Computed values

r²SCAN gives monoclinic NaZnSO4F (space group C2/c) a band center of the strongest IR absorption of 1099 cm-1, an IR intensity of the most intense mode of 934 km/mol, a summed IR intensity ΣI_IR of 3836 km/mol and a highest LO frequency of the IR-active modes of 1193 cm-1.
r²SCAN gives monoclinic RuZnO4 (space group P2/c) a net magnetic moment μ of 0.00 Bohr magnetons per atom.
v2-sregTM predicts that hexagonal MoP has a DOS within ~0.2 eV of EF of 0.401 states/eV per atom and an average electron speed at the Fermi level of 6.046 10⁵ m/s.
r²SCAN gives the (10-11) surface of InNb2C MAX phase (a half layer of C termination above In) a surface formation energy of 2.00 J m⁻².
r2SCAN+rVV10 gives monoclinic LaKSiS4 (space group P21/m) a Vzz(K) of 0.79 ×10²¹ V/m², an EFG asymmetry (K) of 0.53, a K quadrupolar coupling constant CQ (absolute value) of 1.16 MHz, a highest zero-field quadrupole resonance frequency of the K nuclei of 0.606 MHz, a Vzz(La) of 8.70 ×10²¹ V/m² and an EFG asymmetry (La) of 0.99.
HSE gives cubic ZnPd3 (space group Pm-3m) a lowest q = 0 optical phonon frequency ν_opt (minus sign if imaginary) of 132.1 cm-1.
r²SCAN gives tetragonal ZnAu4 (space group I4/m) a mean atomic volume of 16.9 Å³/atom.
HSE gives the V_Ti defect in orthorhombic TiBaO3 (space group C2221) (site 8c at 0.02 0.33 0.85) a transition level ε(-2/-4) measured from the VBM of 1.23 eV and a transition level ε(-2/-4) measured down from the CBM of 2.37 eV.
r²SCAN gives tetragonal Ni2YAs2 (space group P4/nmm) an average Bader volume of Y of 15.0 Å³, an average Bader volume of Ni of 13.2 Å³ and an average Bader volume of As of 19.0 Å³.
r²SCAN gives the V_Ru× defect in monoclinic RuCa2O4 (space group P21/c) (Ru-rich) a ΔEf of 1.87 eV.
r²SCAN gives Rh3Zn2Al (space group Cmmm) a mean atomic volume of 13.2 Å³/atom.
r²SCAN predicts that trigonal ordered Ga0.5Al0.5N (space group P3m1) has an ordinary refractive index of 2.171 and a refractive index nc (E ∥ c) of 2.202.
r2SCAN+U+rVV10 gives triclinic V2Te2O7F2 (space group P-1) an E_above_hull of 14 meV per atom, a ρ_calc of 5.09 g cm⁻³ and a spin-orbit-corrected formation energy per atom of -1.980 eV atom⁻¹.
PET-OMat-S (machine-learned potential) gives tetragonal AlZn3La (space group I4mm) (-1.6% uniaxial strain along [110]) a strain energy Es of 1.179 meV per atom and a σ (uniaxial, tension positive) of -1.162 GPa.
In the lab, HfSiO4 (I41/amd) shows a volume of 10.73 Å³/atom (diffraction). MACE-MPA-0 (machine-learned potential) gives hexagonal HfSiO4 (space group P63mc) a mean atomic volume of 23.4 Å³/atom.
r²SCAN predicts that monoclinic WCa3O6 (space group P21/c) has an E_coh (SOC) of 6.14 eV atom⁻¹.